Simulation summary

r2SCAN+rVV10 gives ordered SnTe$_{0.5}$Se$_{0.5}$ [P2$_1$/m, #11] (temperature: 300) a r2SCAN-BTE phonon thermal conductivity at room temperature, maximised over all directions of 1.97 W/(m·K), a r2SCAN-BTE orientationally averaged lattice thermal conductivity at room temperature in the isotopically pure limit of 1.18 W/(m·K), a four-phonon contribution to the total scattering rate of heat-carrying phonons at room temperature (BTE, r2SCAN) of 16.7 %, a MFP below which phonons contribute 50% of κ$_{lat}$ at room temperature (r²SCAN, BTE) of 7.9 nm, a κ$_L$ along a at room temperature (BTE, r2SCAN) of 0.52 W/(m·K) and a r2SCAN lattice thermal conductivity κ$_L$ in the b direction at room temperature from the phonon Boltzmann equation of 1.97 W/(m·K). r2SCAN+rVV10 predicts that ordered MgPbAs$_{0.5}$P$_{1.5}$ [C2, #5] has a r2SCAN-BTE phonon thermal conductivity at room temperature, maximised over all directions of 9.19 W/(m·K). r2SCAN gives wurtzstannite Cu$_2$ZnSiSe$_4$ a r2SCAN-BTE phonon thermal conductivity at room temperature, maximised over all directions of 5.42 W/(m·K). r2SCAN+rVV10 predicts that BP [P6$_3$mc, #186] (temperature: 300) has a r2SCAN-BTE phonon thermal conductivity at room temperature, maximised over all directions of 404.09 W/(m·K), a r2SCAN-BTE orientationally averaged lattice thermal conductivity at room temperature in the isotopically pure limit of 404.89 W/(m·K), a four-phonon contribution to the total scattering rate of heat-carrying phonons at room temperature (BTE, r2SCAN) of 1.7 %, a MFP below which phonons contribute 50% of κ$_{lat}$ at room temperature (r²SCAN, BTE) of 623.0 nm, a κ$_L$ along a at room temperature (BTE, r2SCAN) of 404.09 W/(m·K) and a r2SCAN lattice thermal conductivity κ$_L$ in the b direction at room temperature from the phonon Boltzmann equation of 404.09 W/(m·K). As measured, BP (F-43m) has a thermal conductivity of 350 W/(m K) (300 K). r2SCAN gives KGa$_5$N$_5$H [P3m1, #156] (temperature: 300) a r2SCAN-BTE phonon thermal conductivity at room temperature, maximised over all directions of 54.31 W/(m·K), a r2SCAN-BTE orientationally averaged lattice thermal conductivity at room temperature in the isotopically pure limit of 43.13 W/(m·K), a four-phonon contribution to the total scattering rate of heat-carrying phonons at room temperature (BTE, r2SCAN) of 7.1 %, a MFP below which phonons contribute 50% of κ$_{lat}$ at room temperature (r²SCAN, BTE) of 72.1 nm, a κ$_L$ along a at room temperature (BTE, r2SCAN) of 54.31 W/(m·K) and a r2SCAN lattice thermal conductivity κ$_L$ in the b direction at room temperature from the phonon Boltzmann equation of 54.31 W/(m·K). r2SCAN gives ordered Mg$_{0.5}$Zn$_{0.5}$S [Pna2$_1$, #33] (temperature: 300) a r2SCAN-BTE phonon thermal conductivity at room temperature, maximised over all directions of 13.77 W/(m·K), a r2SCAN-BTE orientationally averaged lattice thermal conductivity at room temperature in the isotopically pure limit of 13.02 W/(m·K), a four-phonon contribution to the total scattering rate of heat-carrying phonons at room temperature (r2SCAN) of 8.3 %, a MFP below which phonons contribute 50% of κ$_{lat}$ at room temperature (r²SCAN, BTE) of 180.9 nm, a κ$_L$ along a at room temperature (BTE, r2SCAN) of 11.70 W/(m·K) and a r2SCAN lattice thermal conductivity κ$_L$ in the b direction at room temperature from the phonon Boltzmann equation of 12.34 W/(m·K). r2SCAN+rVV10 gives Ga$_4$GeSb$_2$Se [I$\bar{4}$2m, #121] a r2SCAN-BTE phonon thermal conductivity at room temperature, maximised over all directions of 10.20 W/(m·K) and a relative increase in κ$_{ph}$ at room temperature with all elements monoisotopic (r²SCAN including dispersion forces) of 1.78 %. r2SCAN+rVV10 predicts that BaSe$_3$ [P$\bar{4}$2$_1$m, #113] has a r2SCAN-BTE phonon thermal conductivity at room temperature, maximised over all directions of 1.35 W/(m·K).